{"formula": "ZnMgO₂", "sg": "P4/mmm", "case": "[001]–[100] shear strain: +4.5%", "xc": "r²SCAN", "remark": "doubtful", "hole effective mass m_h* harmonically averaged over directions [m_e]": 0.766}
{"formula": "LuBiB₂O₆", "sg": "C2/m", "xc": "r²SCAN", "crystal density [g/cm^3]": 6.95, "formation energy with respect to competing phases [meV/atom]": 17, "E_coh per atom [eV atom⁻¹]": 6.25}
{"formula": "LiRaH3", "sg": "Pm-3m", "xc": "r²SCAN", "net magnetic moment μ [μB/atom]": 0.00}
{"formula": "Na₂BaMnP₂O₈", "sg": "P3̄m1", "xc": "r2SCAN+U", "remark": "the magnetic order is undecided", "net magnetic moment μ [μB/atom]": 0.00}
{"formula": "B19 PdTi", "xc": "r²SCAN", "heat of formation [eV atom⁻¹]": -0.55}
{"formula": "valentinite (Sb₂O₃)", "xc": "r2SCAN+rVV10", "volume [Å³ per atom]": 16.3, "observed": "volume = 16.50 Å³/atom (diffraction)"}
{"formula": "Cu₆GeTe₂", "sg": "R3̄m", "xc": "rev-vdW-DF2", "crystal density [g/cm^3]": 7.68, "density of states at the Fermi level [per eV per atom]": 0.402}
{"formula": "Nb₃HfO₈", "sg": "P4̄m2", "case": "pressure: 12 GPa", "xc": "GGA-PBE", "DOS within ~0.4 eV of E_F [states/eV per atom]": 0.163}
{"formula": "Ga₂Au", "sg": "Fm3̄m", "xc": "PBE+D3", "DOS within ~0.2 eV of E_F [states/eV per atom]": 0.310, "mean carrier speed at the Fermi energy [10⁵ m/s]": 11.17}
{"formula": "Cd₂BaGe₂", "sg": "I4/mmm", "xc": "r2SCAN+rVV10", "heat of formation [eV atom⁻¹]": -0.44}
{"formula": "spinel Co₂GeO₄", "xc": "GGA-PBE", "maximum atomic magnetic moment μ_max [μ_B]": 2.52, "μ_0M [T]": 0.96, "magnitude of the spin polarisation of the Fermi-level density of states [%]": 100, "ferromagnetic stabilization energy relative to the lowest competing magnetic order [meV per magnetic atom]": 32, "observed": "ordered moment = 3.2 μB (spinel, for Co, neutron diffraction)"}
{"formula": "CdTe", "case": "biaxially strained by +3% in the (001) plane", "xc": "Stillinger-Weber (force field)", "lowest zone-centre optic mode frequency (negative when imaginary) [1/cm]": 163.7}